PtW [P4/nmm] by LDA → formation energy from the elements -0.2 eV atom⁻¹
Ta3ZrC3Si [R3m] by MACE-MPA-0 (machine-learned potential) → formation energy from the elements -0.6 eV atom⁻¹
10H-SiC [P3m1] by r2SCAN → formation energy from the elements -0.3 eV atom⁻¹; vs measured: SiC (F-43m): formation enthalpy -73.1 kJ/mol (at 298 K)
CuFr2BrCl3 [I4mm] by r²SCAN+rVV10 → formation energy from the elements -1.6 eV atom⁻¹
La3Sb2S [P-3m1] by PBEsol → formation energy from the elements -1.6 eV atom⁻¹
beta-Bi2Pd by r²SCAN+rVV10 → formation energy from the elements -0.2 eV atom⁻¹
IrCeSi [I41md] by r2SCAN → formation energy from the elements -1.0 eV atom⁻¹
Sc4AuAg2Al [R-3m] by PBEsol → formation energy from the elements -0.5 eV atom⁻¹
Pt4Mg4Ca3 [Immm] by r2SCAN → formation energy from the elements -0.8 eV atom⁻¹
ZnPd5Sr4P6 [Immm] by r2SCAN → formation energy from the elements -0.9 eV atom⁻¹
CoMnB2 [Amm2] by r2SCAN → formation energy from the elements -0.3 eV atom⁻¹
Ti3Mn3O [P31m], 1 + 1 superlattice by PBEsol → formation energy from the elements -0.5 eV atom⁻¹
FeCoNa2F8 [Cmmm] by r²SCAN+U → formation energy from the elements -2.6 eV atom⁻¹
CuIr3Y4 [P4/mmm] by r2SCAN → formation energy from the elements -0.7 eV atom⁻¹
CuCo2As2O8 [P-1] by r²SCAN+U → formation energy from the elements -1.4 eV atom⁻¹
VNbHf2N4 [P-1], P-1-type order, 80% pairs of dissimilar atoms by PET-MAD-S 1.6 (machine-learned potential) → formation energy from the elements -1.6 eV atom⁻¹
Sc8Rb3S12 [P-3m1] by r2SCAN → formation energy from the elements -2.1 eV atom⁻¹
Sb2O2BrCl [P4mm] by r²SCAN+rVV10 → formation energy from the elements -1.2 eV atom⁻¹
rock-salt SnS by r2SCAN → formation energy from the elements -0.4 eV atom⁻¹; vs measured: SnS (Pnma): formation enthalpy -100 kJ/mol (298 K)
Ga2AuAgS4 [I-4], 1/1 superlattice by r2SCAN → formation energy from the elements -0.5 eV atom⁻¹
C11H17N3O3 [Pc] by r²SCAN+rVV10 → formation energy from the elements -0.3 eV atom⁻¹
Mg3Zr12Ti [P4/mmm] by r2SCAN → formation energy from the elements 0.1 eV atom⁻¹
Nb10SrSiO19 [P63] by r2SCAN → formation energy from the elements -2.8 eV atom⁻¹
AuNbTa2 [P4/mmm] by PBEsol → formation energy from the elements -0.1 eV atom⁻¹
ZrSeS [P3m1] by r2SCAN → formation energy from the elements -1.7 eV atom⁻¹
Mn3Ge [P63/mmc] by SCAN+rVV10 (remark: doubtful: it includes the strain energy of another functional's geometry) → formation energy from the elements 0.0 eV atom⁻¹
Rh2Ni6V [C2/m] by r2SCAN → formation energy from the elements -0.1 eV atom⁻¹
MnxGa1−xPd2 (x = 0.75) [Pnma], configurationally random alloy by r2SCAN → formation energy from the elements -0.5 eV atom⁻¹
RhTi [P2/m] by HSE06 → formation energy from the elements -0.9 eV atom⁻¹; vs measured: RhTi (phase not stated): formation enthalpy -143 kJ/mol, or -0.741 eV/atom (calorimetry at 1400 K, high-temperature mixing calorimetry)
ZnHgSeTe [R3m] by PBEsol → formation energy from the elements -0.3 eV atom⁻¹
MgO [R3m] by LDA (remark: doubtful: it includes the strain energy of another functional's geometry) → formation energy from the elements -3.0 eV atom⁻¹; vs measured: MgO (Fm-3m): formation enthalpy -601.7 kJ/mol (298 K, Kubaschewski thermochemical tables)
NaPuWO4(SeO4) [I-4] by r²SCAN+U → formation energy from the elements -2.2 eV atom⁻¹